[r²SCAN] orthorhombic Y₂HfIr₂In₃ (Amm2): Y-site V_zz = 8.52 ×10²¹ V/m², EFG asymmetry parameter η at the Y site = 0.36
[SG4] tetragonal CuO (P4₂/mmc): near-Fermi-level density of states (DOS, window half-width ≈ 0.2 eV) = 0.549 states/eV per atom, average Fermi velocity = 3.045 10⁵ m/s
[PBEsol+DMFT] cubic LiCaCoH₆ (F4̄3m), -1% biaxial strain in the (110) plane: largest lasting magnetic moment of any d shell in the paramagnetic regime = 0.000 μ_B, instantaneous d-shell moment (maximum over sites) = 1.183 μ_B
[r²SCAN+rVV10] TlLaP2S6 (P21/c): 6s orbital population per Tl atom (occupied states) = 2.0, Tl 6s-band center vs. VBM (occupied states) = -3.39 eV, 6p orbital population per Tl atom (occupied states) = 0.9, 5d orbital population per La atom (occupied states) = 1.7, 4f orbital population per La atom (occupied states) = 0.2, La 4f-band center vs. VBM (occupied states) = -1.41 eV
[HSE06 with spin-orbit coupling] PbYBiZrO6 (P1): direct–fundamental bandgap difference ΔE_g in HSE06 with SOC = 0.13 eV, HSE06 VBM valley splitting = 23 meV, Rashba contribution to the spin texture at the conduction band edge (HSE06) = 85 %
[r²SCAN] Y6In2CO (Fm-3m): ⟨q_Bader⟩(Y) = 1.47 e, ⟨q_Bader⟩(In) = -2.39 e, ⟨q_Bader⟩(C) = -2.46 e, ⟨q_Bader⟩(O) = -1.59 e
[r²SCAN] orthorhombic MnAgZn₃ (Cmcm): computed energy band gap = 0.00 eV
[G0W0@r²SCAN] Si3B3O9N (R32): computed minimum direct band gap (G0W0+SOC) = 9.29 eV, computed ΔE_g (direct minus fundamental, SOC-corrected G0W0) = 0.00 eV
[r²SCAN] monoclinic BaSe₃ (C2/m) (remark: doubtful): relative energy vs. the P4̄21m polymorph = 93.64 meV atom⁻¹
[r²SCAN] tetragonal V₄Zn₅(100) slab (I4/mmm), outermost layer 2 Zn, subsurface V: out-of-plane displacement of outer zinc atoms (positive away from the slab centre) = -0.07 Å
[r²SCAN] orthorhombic Rb₂KHgF₅ (Immm): energy above the convex hull = 64 meV atom⁻¹, cohesive energy (E_coh) = 3.24 eV per atom, density = 4.49 g/cm³, formation energy per atom including spin-orbit coupling = -2.437 eV per atom
[HSE06 + SOC] triclinic RuP₃ (P1̄), conduction electrons: maximum S²σ/τ at 300 K = 8.7 ×10¹⁰ W/(m K² s), maximum S²σ/τ at 600 K = 21 ×10¹⁰ W/(m K² s), maximum S²σ/τ at 900 K = 28 ×10¹⁰ W/(m K² s)
[r²SCAN + SOC] tetragonal Sc₂FeRh₅B₂ (P4/mbm): Sc orbital moment for magnetization along the c axis = -0.003 μ_B
[HSE] cubic ordered Mg₀.₂₅Zn₀.₇₅S (P4̄3m): computed energy band gap = 3.58 eV; vs lab value: Mg0.25Zn0.75S (alloy, P63mc): band gap = 3.95 eV (film, 300 K, optical transmission)
[revTPSS] orthorhombic Sr₃ZnO₄ (Cmmm): computed energy band gap = 1.96 eV
[r²SCAN] monoclinic RbK₂TlBr₄ (P2/m), +1.2% biaxial strain in the (001) plane: distance from rubidium to the furthest atom in its first coordination sphere = 3.422 Å, out-of-plane strain ε_⊥ for the (001) orientation = -1.462 %
[PBEsol + SOC] cubic AuIn₂ (Fm3̄m): ⟨v_F²⟩^(1/2) = 1.12 ×10⁶ m/s, Allen–Dynes logarithmically averaged phonon energy = 8.2 meV, α²F(ω)/ω-weighted RMS phonon energy = 11 meV, λ⟨ω²⟩ = 45 meV², λ-weighted median phonon energy = 9.3 meV, high-energy cut-off of the phonon spectrum = 18 meV
[r²SCAN with HSE06 band edges] Sr4CaO5 (I4/m), Cr on Ca's site (remark: further charges may be stable): (1+/0) CTL above the VBM = 3.20 eV, (1+/0) CTL below the CBM = 1.69 eV
[r²SCAN] monoclinic K₂CuPt₂O₆ (C2/m): electron effective mass along the a axis = 21 m_0, electron effective mass along b = 29 m_0
[r²SCAN+U] 6H-A phase of Ba₃NiSb₂O₉: √⟨u_c²⟩ of Ba at 298 K = 0.091 Å, rms vibrational amplitude of barium in a direction perpendicular to c at 298 K = 0.081 Å, √⟨u_c²⟩ of Ni at 298 K = 0.068 Å, rms vibrational amplitude of nickel in a direction perpendicular to c at 298 K = 0.070 Å, √⟨u_c²⟩ of Sb at 298 K = 0.057 Å, rms vibrational amplitude of antimony in a direction perpendicular to c at 298 K = 0.061 Å
[GGA-PBEsol] rhombohedral BaRhZn₂ (R3̄m): atomic volume = 22.7 Å³ per atom
[r²SCAN] Sc5Pd6Zn (Immm): intraband plasma frequency = 4.64 eV, RMS Fermi velocity = 4.99 ×10⁵ m/s, ρ_0λ product = 12.2 ×10⁻¹⁶ Ω m², smallest intraband plasma frequency = 4.20 eV, largest principal plasma frequency = 5.35 eV, ρλ product along the best axis = 9.74 ×10⁻¹⁶ Ω m²
[r²SCAN] monoclinic Mg₂Pd₄Zn₃ (C2/m): nearest-neighbour Zn–Zn distance = 2.54 Å, minimum Pd–Zn interatomic distance = 2.62 Å, minimum Mg–Pd interatomic distance = 2.65 Å
[r²SCAN] orthorhombic CrCoNiRh (Pmmm): imaginary part of the dielectric constant due to interband transitions at 3 eV = 18, imaginary part of the dielectric constant due to interband transitions at 5 eV = 5.7